Simulation summary

Crystal & Space group & System & Functional & Remark & Result & measured \\
\hline
CsRbSe & #129 & - & DFT-PBEsol & - & orientation-averaged dn/dp 25.64 10⁻³ per GPa; max. stress optical coefficient (SOC) 16.94 per TPa; highest AO figure of merit for longitudinal acoustic waves 17.61 10⁻¹⁵ s³/kg; Brillouin figure (n⁷p²/ρv)_max 147.4 10⁻⁹ m² s/kg & - \\
Sr$_{2}$CdUO$_{6}$ & #14 & - & DFT-r2SCAN & - & crystal density 6.88 g/cc; energy above the convex hull of competing phases 2 meV per atom; cohesion energy 5.69 eV atom⁻¹ & - \\
EuLu$_{2}$ZnAl$_{2}$ & #139 & - & DFT-PBE & - & theoretical VBM–CBM gap 0.00 eV & - \\
NaCaC$_{2}$N & #8 & - & r2SCAN, quasi-harmonic to first order & - & average linear CTE at room temperature (r2SCAN) 15.0 ppm/K; linear thermal expansivity α averaged from 300 K to 1000 K using the r2SCAN meta-GGA 16.5 ppm/K; r2SCAN Grüneisen parameter γ at room temperature 1.35 & - \\
CaCuAlP$_{2}$ & #156 & - & r2SCAN+rVV10 & - & crystal density 3.50 g/cc; energy above the convex hull of competing phases 39 meV per atom; cohesion energy 4.29 eV atom⁻¹ & - \\
sodium pyrosilicate & #1 & - & DFT-r2SCAN & - & mean atomic volume 12.8 Å³ per atom & - \\
Nd$_{2}$Ni$_{3}$As$_{4}$ & #115 & - & a learned potential, quasi-harmonic to first order, on a structure that the potential relaxed and DFT didn't & - & MLIP-predicted c-axis CTE at room temperature 6.3 ppm/K & - \\
CsAg$_{3}$S$_{8}$ & #166 & - & DFT-r2SCAN & - & net magnetic moment μ 0.00 Bohr magnetons per atom & - \\
BeB$_{3}$ & #215 & nonmagnetic calculation & DFT-PBE & - & crystal density 2.56 g/cc; cohesion energy 5.42 eV atom⁻¹; N(E$_{F}$) 0.11 per eV per atom & - \\
NiV2O6 & P42/mnm & - & r2SCAN+U & - & crystal density 4.84 g/cc; energy above the convex hull of competing phases 94 meV per atom & - \\
CsNa3Th2F12 & P-1 & - & DFT-r2SCAN & - & mean atomic volume 16.5 Å³ per atom & - \\
Cs2MnV2O6Br2 & Cmm2 & - & r2SCAN+U & - & maximum local magnetic moment 4.07 μ_B; saturation magnetization 0.00 T; FM stabilisation energy against the most favourable competing order -21 meV per magnetic atom & - \\
BAs grown in a hydrogen ambient (10^0 bar, 825 °C, anion share 0) with Si at a doping level of 10^18.9 cm⁻³ and given a post-growth anneal at 600 °C & - & - & HSE06 (33% exact exchange in cubic BN) defect energies in mass action & - & log10 of the hole concentration in cm⁻³ 18.86; log10(compensating charge concentration [cm^-3]) 17.54; chemical potential excess over saturation 0.180 eV & - \\
Na$_{2}$Mn$_{8}$O$_{9}$ & #119 & - & DFT-r2SCAN & - & heat of formation -1.76 eV atom⁻¹ & - \\
Cd$_{3}$Ag$_{3}$In$_{2}$ & #69 & - & DFT-r2SCAN & - & mean atomic volume 20.2 Å³ per atom & - \\
tin(II) chloride fluoride & #62 & - & the Bethe-Salpeter equation (on r2SCAN's bands) & - & first bright exciton's total oscillator strength 0.63 per nm³; singlet–triplet energy gap ΔE$_{ST}$ 688.3 meV; BSE-calculated electron–hole binding energy of the lowest-lying spin-singlet exciton 0.471 eV; energy separation from S$_{1}$ to the first bright excitonic state 0.000 meV & - \\
CuI–CuBr alloy (25% CuBr) doped with Li to 10^18.3 cm⁻³ and grown at 265 °C at anion share 1 & - & - & HSE (33% exact exchange) defect energies in mass action & an upper limit & log10(compensating charge concentration [cm^-3]) 12 & - \\
Cr$_{2}$B$_{2}$O$_{5}$ & #2 & - & r2SCAN+U & - & net magnetic moment μ 0.00 Bohr magnetons per atom & - \\
LaAl$_{2}$Sb$_{2}$ & #164 & - & DFT-r2SCAN & - & mean atomic volume 27.2 Å³ per atom & - \\
lead & #225 & - & PET-OMAD-S (machine-learned potential) & - & mean atomic volume 30.1 Å³ per atom & volume 30.33 Å³/atom (diffraction) \\
BaSr$_{2}$Hg$_{3}$ & #164 & - & DFT-PBEsol & - & heat of formation -0.58 eV atom⁻¹ & - \\
Si$_{4}$GeC$_{3}$ & #215 & - & MS2 & doubtful & electronic DOS in a window of about ±0.4 eV centered on the Fermi energy 0.087 states/eV per atom & - \\
LuSeBr & Pmmn & - & HSE06+D3 & - & net magnetic moment μ 0.00 Bohr magnetons per atom & - \\
Hg$_{2}$PtF$_{6}$ & #148 & - & DFT-HSE06 & - & theoretical minimum direct band gap 4.29 eV; crystal density 6.92 g/cc; energy above the convex hull of competing phases 19 meV per atom & - \\
MgTi$_{3}$C & #221 & - & DFT-r2SCAN & - & shear modulus 106 GPa; E 254 GPa & - \\
Cs$_{2}$AgGaCl$_{6}$ & #225 & - & r2SCAN+rVV10, averaged at 300 K & - & average hole effective mass 0.88 m_e & - \\
TiGeSi$_{2}$O$_{8}$ & #115 & - & r2SCAN+rVV10 & - & mean atomic volume 11.7 Å³ per atom & - \\
CsSnAs & P63mc & - & DFT-PBEsol & - & heat of formation -0.39 eV atom⁻¹ & - \\
ThNiP & #71 & - & DFT-r2SCAN & - & crystal density 9.61 g/cc; cohesion energy 5.77 eV atom⁻¹; N(E$_{F}$) 0.532 per eV per atom & - \\
ScAlB4 & P6/mmm & - & DFT-r2SCAN & - & 300 K resistivity of 8-nm-wide square nanowires calculated with the r²SCAN functional 13.8 μΩ-cm & - \\
TiMo$_{2}$Al & #123 & - & DFT-PBE & - & mean atomic volume 15.9 Å³ per atom & - \\
Al$_{3}$P$_{2}$Sb & #156 & - & DFT-PBE & - & heat of formation -0.42 eV atom⁻¹ & - \\